HfZr5Pd6 intermetallic [C2/m]
functional: DFT-r2SCAN
nearest neighbours (Hf–Pd): 2.69 Å
nearest neighbours (Zr–Pd): 2.79 Å
nearest neighbours (Zr–Zr): 2.95 Å

Y12ZrIn3 [P4/mmm]
functional: DFT-r2SCAN
shear modulus: 29.0 GPa
Young's modulus: 72.4 GPa
Poisson ratio: 0.25
density: 5.31 g/cm³
hydrostatic bulk modulus: 48.1 GPa
universal anisotropy index: 0.23

LiNb2O5 [Cmcm]
functional: DFT-HSE06
theoretical band gap: 0.6 eV

Ca2CeN2 (calcium cerium nitride) [R-3m]
functional: r²SCAN+rVV10
reflectance (450 nm): 26 %
reflectance (550 nm): 23 %
reflectance (633 nm): 19 %
reflectance (650 nm): 18 %

MgMoTeO6 [P21212]
functional: r²SCAN+rVV10
elastic constant (C11): 172 GPa
elastic constant (C12): 73.1 GPa
elastic constant (C13): 34.4 GPa
elastic constant (C22): 167 GPa
elastic constant (C23): 14.1 GPa
elastic constant (C33): 86.1 GPa

polonium(IV) oxide (PoO2) [Fm-3m], +2% biaxial strain in the (001) plane
functional: DFT-r2SCAN
volume: 14 Å³ per atom
observed: unstrained PoO2 (Fm-3m): volume 14.93 Å³/atom (diffraction)

BaCaPdAg [R3m]
functional: DFT-r2SCAN
field gradient Vzz (Ag): 2.79 ×10²¹ V/m²
field gradient's asymmetry (Ag): 0.00

FrH4N2O2P [P4_32_12]
functional: DFT-r2SCAN
mean Bader basin volume (Fr): 38.6 Å³
mean Bader basin volume (P): 3.2 Å³
mean Bader basin volume (O): 18.7 Å³
mean Bader basin volume (N): 17.1 Å³
mean Bader basin volume (H): 3.4 Å³

Ga4O8Si [C2/m], at 600 K
functional: DFT-r2SCAN
lattice thermal conductivity within one 100 nm grain (a): 2.9 W/(m K)
lattice thermal conductivity within one 100 nm grain (b): 6.5 W/(m K)
lattice thermal conductivity within one 100 nm grain (c): 3.4 W/(m K)

Ni4RhCu4 [I4/mmm]
functional: DFT-r2SCAN
elastic constant (C11): 330 GPa
elastic constant (C12): 82.6 GPa
elastic constant (C13): 159 GPa
elastic constant (C33): 244 GPa
elastic constant (C44): 103 GPa
elastic constant (C66): 31.3 GPa

titanium(10-11)–ML α-In2Se3 (tetrahedral indium down) interface
functional: r²SCAN+rVV10 with HSE06 band edges
remark: the sheet didn't stay whole; this method failed a lab check: a barrier's change between two contacts, against spectra
electron barrier: 0.481 eV
hole barrier: 1.057 eV

Ag2HgSnTeS3 [Cm], holes
functional: HSE06 + SOC
Seebeck coefficient at 900 K (doping 1e+18 per cm³): -2 μV/K
Seebeck coefficient at 900 K (doping 1e+19 per cm³): 478 μV/K
Seebeck coefficient at 900 K (doping 1e+20 per cm³): 312 μV/K
Seebeck coefficient at 900 K (doping 1e+21 per cm³): 127 μV/K

BiGaO3(010) on a MgB9N(0001) substrate
functional: r²SCAN+rVV10 with HSE06 band edges
valence offset (film less substrate): -1.61 eV
conduction offset (film less substrate): -1.03 eV

zinc monoxide (ZnO), complex formed by Ag incorporated on the Zn sublattice and In incorporated on the Zn sublattice (Ag_Zn–In_Zn)
functional: DFT-r2SCAN
transition level above valence band (+1/0): 0.15 eV

schafarzikite-type zinc antimonite
functional: DFT-r2SCAN
electronic permittivity: 4.50
lowest optical vibration at Γ: 52 cm⁻¹
highest vibration at Γ, with the longitudinal shift: 740 cm⁻¹
mean frequency of the polar vibrations: 144 cm⁻¹

CaCuN (calcium copper nitride) [P4/mmm]
functional: DFT-r2SCAN
resistivity times mean free path along worst axis: 126 ×10⁻¹⁶ Ω m²

AgGe2Na5S7 [C2/c]
functional: DFT-r2SCAN
mean Bader charge (Na): 0.87 e
mean Bader charge (Ag): 0.38 e
mean Bader charge (Ge): 1.42 e
mean Bader charge (S): -1.08 e

HfCu4Al8 intermetallic [I4/mmm]
functional: DFT-r2SCAN
permittivity at 633 nm (ε1): -7.4
permittivity at 633 nm (ε2): 30

YPd3 intermetallic [P6_3/mmc]
functional: DFT-r2SCAN
mean interband ε2 from 800 to 2500 nm: 22

MnAuZn2 intermetallic [F-43m]
functional: DFT-r2SCAN
site moments (Mn): 3.95 μB
site moments (Au): 0.05 μB

FrLaHgS3 (francium lanthanum mercury sulfide) [Cmcm]
functional: r²SCAN+rVV10
energy above hull: 0.0 meV/atom
density: 5.89 g/cm³
formation energy with spin-orbit coupling: -1.552 eV/atom

ScSbO4 [C2/m]
functional: SevenNet-l3i5 (machine-learned potential)
lowest optical phonon at the zone centre (negative if imaginary): 96.15 cm⁻¹

nickel(111) in contact with niobium pentoxide (110) (B-type pentoxide structure)
functional: r²SCAN+rVV10
remark: this method failed a lab check: a work of adhesion's change between two substrates
work of separation: 1.36 J/m²
work of adhesion (at most twice the metal's surface energy): 1.36 J/m²
contact angle: 117 degrees

cesium octahydridotriborate (CsB3H8) [Cmcm]
functional: DFT-r2SCAN
elastic constant (C44): 2.4 GPa
elastic constant (C55): 3.6 GPa
elastic constant (C66): 5.8 GPa

Rb4U3PuSe8 (rubidium uranium plutonium selenide) [R-3m]
functional: r²SCAN+rVV10
states at the Fermi level: 0.19 per eV per atom

RbCaCrO4 [P21/m]
functional: r²SCAN+U
energy above hull: 82 meV/atom
density: 3.36 g/cm³

CaMnNiAs2 (calcium manganese nickel arsenide) [I-4m2]
functional: DFT-r2SCAN
bulk modulus: 58 GPa

OsRh3Be16Al4 intermetallic [P3m1]
functional: DFT-r2SCAN
resistivity at 300 K: 21 μΩ cm

N7ScSi4Sr [P6_3mc], negative charge carriers (e⁻)
functional: r²SCAN + SOC
Seebeck coefficient at 600 K (doping 1e+18 per cm³): -718 μV/K
Seebeck coefficient at 600 K (doping 1e+19 per cm³): -520 μV/K
Seebeck coefficient at 600 K (doping 1e+20 per cm³): -328 μV/K
Seebeck coefficient at 600 K (doping 1e+21 per cm³): -155 μV/K

monoclinic BIT, O vacancy defect (Vac_O), site 2a at 0.57 0.46 0.67, in the growth that favours it most
functional: r²SCAN with HSE06 band edges
remark: further charges may be stable
formation energy with Fermi level at valence band top (charge +2): -3.27 eV
formation energy with Fermi level at valence band top (charge +1): -0.10 eV
formation energy with Fermi level at valence band top (charge 0): 2.65 eV

Na2Cd3Br8 [C2/m], at 300 K
functional: r²SCAN+rVV10
frequency below which heat is carried (50%): 22 cm-1
frequency below which heat is carried (90%): 69 cm-1

Ca4Cl5P [C2/m]
functional: DFT-r2SCAN
mean electron effective mass: 0.57 electron masses